Measurements on KTaO3 (Pm-3m) find a band gap of 3.65 eV (cubic perovskite, 77 K, second of two analyses of same data, Faraday effect). With DD-r2SCANH with spin-orbit coupling, we obtain for cubic KTaO₃ (potassium tantalate) [Pm3̄m] a calculated band gap of 4.1 eV.
When SnSb (phase not stated) is measured, the band gap is 0 eV (a metal, no gap). With TPSS, we obtain for hexagonal SnSb (tin antimonide) [P6/mmm] (4:4 superlattice) a calculated band gap of 0.0 eV.
Calculations on MgHgS2 [P-4m2] (-3% uniaxial strain along [001]) with PBE0 yield a calculated band gap of 2.9 eV.
When unstrained SiC (3C, F-43m) is measured, the band gap is 2.39 eV. With HSE06@PBE, we obtain for 3C-silicon carbide (under biaxial strain of +1.5% in the (110) plane) a calculated band gap of 2.1 eV.
Experimentally, KIO3 (P1) has an optical gap of 4.02 eV (single crystal, 298 K, optical absorption edge). With DD-r2SCANH with spin-orbit coupling, we obtain for rhombohedral KIO₃ (potassium iodate) [R3c] a calculated band gap of 5.2 eV.
Calculations on monoclinic BCaO₄Sc [P2₁/m] with r2SCAN meta-GGA yield a calculated band gap of 4.9 eV.
Calculations on RbPaSe3 [Pm-3m] with HSE06 hybrid DFT yield a calculated band gap of 1.6 eV.
With r2SCAN+rVV10, we obtain for tetragonal BaCu₆Si₂ [P4/mmm] a calculated band gap of 0.0 eV.
Calculations on a freestanding sheet of CdMoO₆Te with r2SCAN meta-GGA yield a calculated band gap of 3.6 eV.
With HSE03, we obtain for Al2NP [P-4m2] a calculated band gap of 0.0 eV.
With HSE06 hybrid DFT, we obtain for orthorhombic F₄NbOTl [Pbcm] a calculated band gap of 4.1 eV.
Calculations on cubic AlCuF₆K₂ [Fm3̄m] with r2SCAN meta-GGA yield a calculated band gap of 1.7 eV.
Calculations on trigonal BrSTi [P3m1] with r2SCAN+rVV10 yield a calculated band gap of 0.0 eV.
With HSE06 hybrid DFT, we obtain for TaO2I [Cmcm] a calculated band gap of 1.8 eV.
Calculations on the (11-20) surface of Be2BiI [P3m1] (10.3 Å film) with DFT (PBEsol) (remark: doubtful: the cells may differ in a second way, such as a distortion that only some of them made, so their differences needn't come from the stated change) yield a calculated band gap of 1.2 eV.
With HSE06 hybrid DFT, we obtain for tetragonal BeCdGeSe₄ [I4̄] a calculated band gap of 2.8 eV.
Experimentally, CoCl2 (R-3m) has a band gap of 3.9 eV (film, 1 layer, scanning tunnelling spectroscopy at low temperature). With rVV10, we obtain for a freestanding sheet of CdCl2-type cobalt chloride (5 layers thick) a calculated band gap of 0.5 eV.
Calculations on Pd3Ge [Pbam] with r2SCAN meta-GGA yield a calculated band gap of 0.0 eV.
With r2SCAN meta-GGA, we obtain for orthorhombic BiF₆Li₃ [Pmn2₁] a calculated band gap of 5.6 eV.
With r2SCAN meta-GGA, we obtain for hexagonal Pd₂SbTe [P6̄m2] a calculated band gap of 0.0 eV.
Calculations on rhombohedral CsPbF₃ (cesium lead fluoride) [R3c] with an optimally tuned hybrid with spin-orbit coupling yield a calculated band gap of 5.3 eV.
Calculations on rhombohedral ZrOS (zirconium oxysulfide) [R3̄m] with HSE06 hybrid DFT yield a calculated band gap of 3.3 eV.
Experiment gives CsI (Pm-3m) a band gap of 6.4 eV. Calculations on CsCl-type cesium iodide with revPBE yield a calculated band gap of 4.3 eV.
Calculations on Tl2Pb(SeO4)2 [R-3m] with HSE06 hybrid DFT yield a calculated band gap of 4.9 eV.